| crystal | space group | system | functional | remark | result | observed |
|---|---|---|---|---|---|---|
| CaLi<sub>2</sub>C | #225 | - | DFT-r2SCAN | - | E<sub>f</sub> 0.5 eV/atom | - |
| ordered In<sub>0.5</sub>Ga<sub>0.5</sub>Se<sub>0.5</sub>Te<sub>0.5</sub> | - | 2D slab | LAK | doubtful: it includes the strain energy of another functional's geometry | E<sub>f</sub> -0.5 eV/atom | - |
| Hf4AsSe3 | P-6m2 | - | DFT-PBEsol | - | E<sub>f</sub> -1.2 eV/atom | - |
| D03 GaMn<sub>3</sub> | - | spins antiparallel between neighbouring (110) planes | WC | - | computed band gap 0.0 eV | GaMn3 (tetragonal DO22, I4/mmm): band gap = 0 eV (a metal, no gap) |
| KBH<sub>4</sub> (potassium borohydride) | #160 | without spin polarization | DFT-r2SCAN | - | density ρ 1.09 g/cm³; crystal binding energy relative to isolated atoms 3.17 eV/atom | KBH4 (Fm-3m): density = 1.17 g/cm³ |
| CaBa<sub>2</sub>B<sub>6</sub>O<sub>12</sub> | #166 | - | DFT-r2SCAN | - | net magnetic moment μ 0.0 μB/atom | - |
| NaYS2 | R-3m | on the lattice of NaInS2 | DFT (LDA) | - | computed band gap 1.7 eV | NaYS2 (R-3m): band gap = 4.01 eV (doped, band edge in photoluminescence excitation) |
| SnAu<sub>2</sub>Se<sub>3</sub> | #44 | - | PET-MAD-S 1.6 (machine-learned potential) | - | E<sub>f</sub> -0.1 eV/atom | - |
| wurtzite boron phosphide | #186 | under 6 GPa pressure | WC | - | computed band gap 0.7 eV | BP (F-43m) at ambient pressure: band gap = 2.2 eV (powder, optical spectroscopy) |
| ordered In<sub>0.5</sub>Al<sub>0.5</sub>P | #156 | (0001) plane strained biaxially by -3% | MACE-MPA-0 (machine-learned potential) | - | cell volume per atom 23 Å³/atom | - |
| Th<sub>2</sub>SbTe | #166 | wavelength: 800, thickness: 10 | PBEsol, for the best-conducting or the mean polarisation | above a zero of ε1 at 1.83 eV that is too damped to count | first plasmon energy E<sub>p</sub> (best-conducting or mean polarisation) 14.54 eV | - |
| Ta<sub>2</sub>La<sub>2</sub>SrN<sub>6</sub> | #139 | - | DFT-r2SCAN | - | density ρ 7.95 g/cm³; decomposition energy ΔE<sub>d</sub> (compound minus competing phases) -9 meV/atom; crystal binding energy relative to isolated atoms 6.46 eV/atom | - |
| EuClF (europium fluorochloride) | #129 | - | r2SCAN+rVV10 | - | cell volume per atom 19 Å³/atom | - |
| Pb<sub>3</sub>Ca | #221 | cell parameters taken from LaPb<sub>3</sub> | PET-OMAD-S (machine-learned potential) | without LO-TO splitting | highest Γ-point phonon frequency 137 cm^-1 | - |
| Si: the Si(001) surface with 3 O and 2 Si added, structure 54fbbe | - | - | PBEsol | - | total energy change from the initial state -2.26 eV | - |
| Hf2Co5NiB2 | P4/mbm | double counting: fixed, kelvin: 600 | PBEsol+DMFT at 600 K with a fixed double counting | - | magnetic-ion share of the DMFT DOS at the gap edge where that share is smaller (0 if gapless or if a wide band sets the gap) 0.0 % | - |
| Mn<sub>2</sub>Li<sub>7</sub>O<sub>9</sub> | #8 | - | r2SCAN+U | - | E<sub>f</sub> -1.9 eV/atom | - |
| GaLiGe | #216 | - | DFT-r2SCAN | - | density ρ 4.73 g/cm³; decomposition energy ΔE<sub>d</sub> (compound minus competing phases) 47 meV/atom; crystal binding energy relative to isolated atoms 3.05 eV/atom | GaLiGe (hexagonal, P63mc): density = 4.84 g/cm³ (from lattice constants) |
| YbCd2 | P63/mmc | - | PBEsol with the coupling to phonons | - | linear specific heat coefficient 5.43 mJ/(mol K²) | - |
| FeRbSiO<sub>4</sub> | #33 | - | r2SCAN+U | - | highest magnetic moment on any atom 3.79 Bohr magnetons; saturation magnetization 0.00 T; energy of the lowest non-ferromagnetic order relative to the ferromagnetic state -10.9 meV per magnetic atom | - |
| InCdMg<sub>6</sub> | #187 | - | PET-OMat-S (machine-learned potential) | - | cell volume per atom 22 Å³/atom | - |
| TiWC | P3m1 | - | DFT-PBEsol | - | lowest zone-centre optic mode frequency (negative when imaginary) 186.2 cm^-1 | - |
| FeCeB<sub>4</sub> | #65 | - | DFT-r2SCAN | - | density ρ 6.59 g/cm³; decomposition energy ΔE<sub>d</sub> (compound minus competing phases) 48 meV/atom; crystal binding energy relative to isolated atoms 6.07 eV/atom; N(E<sub>F</sub>) 0.24 per eV per atom | - |
| zinc-blende GaAs | F-43m | -1.5% uniaxial strain along [001] | DFT-PBEsol | - | isotropic average of the lattice thermal conductivity tensor at 300 K 37.05 W/(m·K); κ<sub>L</sub> (⊥ c, 300 K) 37.11 W/(m·K); c-axis lattice thermal conductivity at 300 K 36.91 W/(m·K); mean phonon thermal conductivity κ<sub>ph</sub> at 300 K, excluding phonon-isotope scattering 37.82 W/(m·K) | unstrained GaAs (F-43m): thermal conductivity = 0.46 W/(cm K), or 46 W/(m K) (300 K), thermal conductivity = 46 W/(m K) (typical value); unstrained GaAs (zincblende, F-43m): thermal conductivity = 45 W/(m K) (300 K) |